DFT results

IrAl2 intermetallic (space group Fm-3m) was studied in a learned potential, harmonic, on a structure that the potential relaxed and DFT didn't, where its edge ratio ν_high/ν_low of the lowest-lying vibrational band gap predicted by an ML potential (1 for a gapless spectrum) equals 1.47, its MLIP zero-point energy E_ZPE equals 40.4 meV/atom and its vibrational entropy at 298 K by a learned potential equals 86.1 J/(mol K).
Within PBEsol, TaRuN (tantalum ruthenium nitride) (space group P4/nmm) is found to have a frequency of the lowest Γ-point optical mode (negative values denote imaginary frequencies) of 70.08 1/cm, an average linear CTE at room temperature of 6.696 10⁻⁶/K, an average Grüneisen parameter at room temperature of 2.152, an isobaric heat capacity at room temperature of 64.02 J/(mol K) and an entropy at 298.15 K of 81.03 J/(mol K).
RuNi intermetallic (space group R-3m) was studied in PBEsol, where its frequency of the lowest Γ-point optical mode (negative values denote imaginary frequencies) equals 140.9 1/cm, its average linear CTE at room temperature equals 8.832 10⁻⁶/K, its in-plane (⊥ c) coefficient of linear thermal expansion at room temperature equals 9.049 10⁻⁶/K, its linear thermal expansivity along c at room temperature equals 8.399 10⁻⁶/K, its average Grüneisen parameter at room temperature equals 2.253 and its isobaric heat capacity at room temperature equals 49.38 J/(mol K).
Within a learned potential, harmonic, on a structure that the potential relaxed and DFT didn't, Ca3B2AsH9 (space group P2_1) is found to have an edge ratio ν_high/ν_low of the lowest-lying vibrational band gap predicted by an ML potential (1 for a gapless spectrum) of 1.04, a MLIP zero-point energy E_ZPE of 165.2 meV/atom and a vibrational entropy at 298 K by a learned potential of 219 J/(mol K).
Within PBE, Nb is found to have an average linear CTE at room temperature of 7.819 10⁻⁶/K, an average Grüneisen parameter at room temperature of 1.756, an isobaric heat capacity at room temperature of 25.23 J/(mol K) and an entropy at 298.15 K of 36.50 J/(mol K). When it is measured, the linear thermal expansion coefficient is 7 10⁻⁶/K (bcc, 273 to 373 K), the Grüneisen parameter is 1.58, the heat capacity is 5.95 cal/(mol K) (A2, 298 K) and the standard entropy is 36.4 J/(mol K) (298.15 K, evaluated compilation).
Within PBEsol, ordered CaSe0.25S0.75 (space group Pm-3m) is found to have an average linear CTE at room temperature of 14.02 10⁻⁶/K, an average Grüneisen parameter at room temperature of 1.487, an isobaric heat capacity at room temperature of 47.34 J/(mol K) and an entropy at 298.15 K of 59.54 J/(mol K).
ordered Al0.5Ga0.5N (space group I-42d) was studied in PET-OMAD-S (machine-learned potential), where its frequency of the lowest Γ-point optical mode (negative values denote imaginary frequencies) equals 206.8 1/cm, its average linear CTE at room temperature equals 3.529 10⁻⁶/K, its average Grüneisen parameter at room temperature equals 0.784, its isobaric heat capacity at room temperature equals 33.44 J/(mol K) and its entropy at 298.15 K equals 27.62 J/(mol K).
NaCuSe (sodium copper selenide) (space group P4/nmm) (element: Cu) was studied in PBEsol, harmonic, at constant volume, where its constant-volume heat capacity at 298 K (PBEsol, harmonic approximation) equals 72.3 J/(mol K).
Within PET-OMAD-S (machine-learned potential), ilmenite CdTiO3 (space group R-3) is found to have an average linear CTE at room temperature of 8.309 10⁻⁶/K, an average Grüneisen parameter at room temperature of 1.411, an isobaric heat capacity at room temperature of 99.95 J/(mol K) and an entropy at 298.15 K of 104.90 J/(mol K). In experiments on it, the standard entropy is 104.6 J/(mol K) (hexagonal, 298 K). In experiments on CdTiO3 (phase not stated), the heat capacity is 98.5 J/(mol K) (298 K).
Within PBEsol, harmonic, YAl2Ge2 (yttrium aluminum germanide) (space group P-3m1) (element: Ge) is found to have an upper bound over lower bound of the lowest phononic bandgap from DFT-PBEsol (taken as 1 without a gap) of 1.22, a zero-point vibrational energy calculated with PBEsol of 35.5 meV/atom, a vibrational contribution to the entropy at T = 298 K from DFT-PBEsol of 154.5 J/(mol K), a phonon band centre of the Ge sublattice (DFT-PBEsol) of 164 1/cm, a PBEsol ⟨F⟩ of Ge of 140 N/m and a PBEsol rms displacement of Ge along one axis at 0 K of 0.0422 Å.
Ca3Y5Al4 (space group P4/mmm) (element: Ca) was studied in PET-MAD, harmonic, on a structure that the potential relaxed and DFT didn't, where its edge ratio ν_high/ν_low of the lowest-lying vibrational band gap predicted by an ML potential (1 for a gapless spectrum) equals 1.13, its MLIP zero-point energy E_ZPE equals 28.3 meV/atom, its vibrational entropy at 298 K by a learned potential equals 432 J/(mol K), its Ca phonon band center (MLIP) equals 125 1/cm, its mean force constant ⟨F⟩ of calcium calculated with a machine-learning interatomic potential equals 40 N/m and its √⟨u²⟩ per Cartesian direction for Ca at T = 0 K (machine-learned force field) equals 0.0621 Å.
Within PBEsol, harmonic, at constant volume, KBaAu4 intermetallic (space group P6/mmm) is found to have a constant-volume heat capacity at 298 K (PBEsol, harmonic approximation) of 147.6 J/(mol K).